Computed values

Ir(111) in contact with HfN(001)
functional: r²SCAN+rVV10
remark: this method failed its lab check
work of separation W_sep: 4.63 J m⁻²
effective work of adhesion min(W_sep, 2γ_metal): 4.63 J m⁻²
wetting angle θ: 54 deg

ordered Cd0.5Zn0.5SiP2 [No. 82], As replacing Si, on the 2b lattice site at 0, 0, 0.5
functional: r²SCAN with HSE06 band edges
PL FWHM (300 K, hole capture, initial charge 0): 0.28 eV

Pa2AsON [No. 156]
functional: DFT-r2SCAN
Pa 6d electron count per atom (filled states): 2.1
normalized first moment of the occupied Pa 6d projected density of states about EF: -4.48 eV
Pa 5f electron count per atom (filled states): 1.7
normalized first moment of the occupied Pa 5f projected density of states about EF: -2.11 eV
As 4s electron count per atom (filled states): 1.4
normalized first moment of the occupied As 4s projected density of states about EF: -10.93 eV

YbAu2 [No. 139]
functional: DFT-r2SCAN
Yb 5d electron count per atom (filled states): 2.2
normalized first moment of the occupied Yb 5d projected density of states about EF: -3.31 eV
Yb 4f electron count per atom (filled states): 13.6
normalized first moment of the occupied Yb 4f projected density of states about EF: -0.69 eV
Au 5d electron count per atom (filled states): 9.7
normalized first moment of the occupied Au 5d projected density of states about EF: -4.51 eV

ScTeI [No. 59]
functional: rev-vdW-DF2
heat of formation: -1.25 eV/atom

Ta2NbMoS8 [No. 25]
functional: DFT (LDA)
remark: doubtful: it includes the strain energy of another functional's geometry
heat of formation: -1.16 eV/atom

NaBC [Cmce]
functional: DFT-r2SCAN
computed Eg: 0.84 eV

Ce3Tl [No. 221]
functional: DFT-r2SCAN
Ce 5d electron count per atom (filled states): 2.2
normalized first moment of the occupied Ce 5d projected density of states about EF: -1.22 eV
Ce 4f electron count per atom (filled states): 1.2
normalized first moment of the occupied Ce 4f projected density of states about EF: -0.35 eV
Tl 6s electron count per atom (filled states): 1.3
normalized first moment of the occupied Tl 6s projected density of states about EF: -6.53 eV

Cu3TaTe3S [No. 160]
functional: r²SCAN+rVV10
square root of the per-axis mean-square displacement (MSD) of Cu at 298 K: 0.116 Å
square root of the per-axis mean-square displacement (MSD) of Ta at 298 K: 0.082 Å
square root of the per-axis mean-square displacement (MSD) of Te at 298 K: 0.100 Å
square root of the per-axis mean-square displacement (MSD) of S at 298 K: 0.101 Å

CuMg2GaSe4 [No. 121], 300 K
functional: DFT-r2SCAN
third- to second-order force ratio F3/F2 in percent at classical thermal displacements: 21
100 × τ_4ph⁻¹/τ_total⁻¹ for heat-carrying modes: 17
percentage of κ_lat carried by phonon coherences: 2

ZrF4·3H2O [No. 2]
functional: r²SCAN+rVV10
V/N: 8.9 Å3/atom
experiment: volume 9.37 Å³/atom (diffraction)

In4SnC2Se [P-6m2]
functional: DFT (LDA)
remark: doubtful: it includes the strain energy of another functional's geometry
heat of formation: 0.57 eV/atom

olivine-type Mn2SiS4 [Pnma]
functional: r²SCAN+DMFT at 600 K
share of the density of states projected onto magnetic ions at the poorer gap edge in dynamical mean-field theory (0 if there is no gap or a wide band sets it): 39 %

BaGa2SiSe6 [No. 1]
functional: r²SCAN and r²SCAN+rVV10
ε_inf: 6.23
ionic dielectric constant ε_ion: 6.53
refraction index: 2.50
birefringence Δn: 0.092
below-gap reflectance: 0.183
high-frequency polarizability α∞: 39.7 Å³ per formula unit

OsO4 [No. 15]
functional: DFT-PBE
heat of formation: -1.04 eV/atom
experiment: formation enthalpy -394.1 kJ/mol (yellow, 298 K)

KMgUCl6 [No. 163]
functional: DFT-HSE06
size of the largest magnetic moment inside any uranium atomic sphere: 2.72 μ_B

CaSn2Bi2 [No. 63]
functional: DFT-PBEsol
lowest zone-centre optic mode frequency (negative when imaginary): 20.23 cm-1

Ca2TiO4 [No. 62], Li replacing Ca, 4a (0, 0, 0)
functional: DD-RSH-CAM
remark: further charges may be stable
charge-state transition level (−1/0) referenced to the VBM: 2.47 eV
charge-state transition level (−1/0) under the CBM: 5.18 eV

La3AlO6 [Cmc21], (010) surface
functional: band alignment in G0W0 (on r²SCAN's bands)
surface G0W0 ionization potential: 6.78 eV
surface electron affinity χ at the G_0W_0 level: -0.09 eV

CdZn5Se6 [R3]
functional: DFT (LDA)
CBM effective mass: 0.08 m_0

BaSrGaSbO6 [F-43m]
functional: DFT-HSE06
computed Eg: 2.62 eV

ordered GeTe0.5Se0.5 [No. 26]
functional: HSE06 + SOC
intrinsic carrier concentration at room temperature: 7.4e+15 cm^-3
intrinsic carrier concentration at 600 K: 1.1e+18 cm^-3
intrinsic carrier concentration at 900 K: 8.1e+18 cm^-3

CsRb2UCl6 [No. 14]
functional: r²SCAN+U
U spin moment magnitude (with SOC): 2.61 μ_B
net spin magnetic moment including spin–orbit interaction: 2.90 μB per formula unit

GdMnB4 [Pbam]
functional: DFT-r2SCAN
optical absorption per unit volume of a small spherical particle in water between 400 and 700 nm: 13 μm²/μm³
optical absorption per unit volume of a small spherical particle in water between 700 and 1350 nm: 5.1 μm²/μm³

LaIrPt [No. 74]
functional: DFT-HSE06
V/N: 19.2 Å3/atom

Rb2KAu3Bi2 [R-3m]
functional: vdW-DF-cx
V/N: 32.1 Å3/atom

Zr6CI12 [R-3]
functional: r²SCAN+rVV10
bulk-to-shear modulus ratio: 1.29
longitudinal speed of sound: 2.75 km/s
transverse sound velocity: 1.70 km/s
average elastic wave velocity vm: 1.87 km/s
Debye characteristic temperature: 175 K
amorphous limit of the lattice thermal conductivity: 0.34 W m-1 K-1

ZnSiAsP [No. 9], electron carriers
functional: r²SCAN + SOC
Seebeck coefficient α for a doping density of 1e+18/cm³ at 600 K: -572 uV/K
Seebeck coefficient α for a doping density of 1e+19/cm³ at 600 K: -377 uV/K
Seebeck coefficient α for a doping density of 1e+20/cm³ at 600 K: -199 uV/K
Seebeck coefficient α for a doping density of 1e+21/cm³ at 600 K: -70 uV/K

RbH4Cl [No. 59]
functional: DFT-HSE06
computed Eg: 6.54 eV

BeZnPb2As4 [No. 82], temperature: 300, mass of: Pb, mass: 72.6
functional: Boltzmann equation in r²SCAN, with Pb's mass set to 72.6
remark: without scattering by electrons
κl,b (300 K, BTE, r2SCAN, mass substitution on one element): 15.16 W m-1 K-1
lattice thermal conductivity along the c axis at room temperature (BTE, r2SCAN, one element's mass modified): 13.38 W m-1 K-1

Ag4SiSe4 [Cm], (010) surface, 13.2 Å film
functional: DFT-r2SCAN
remark: doubtful: the gap is so narrow that the bands may be crossed or inverted
computed Eg: 0.09 eV

β-Si3N4 [No. 176], Al replacing Si neighboring a Si-on-N antisite defect
functional: DFT-HSE06
remark: Al_Si–Si_N(+4) may not be converged
magnetic moment (q = +4): 0 μ_B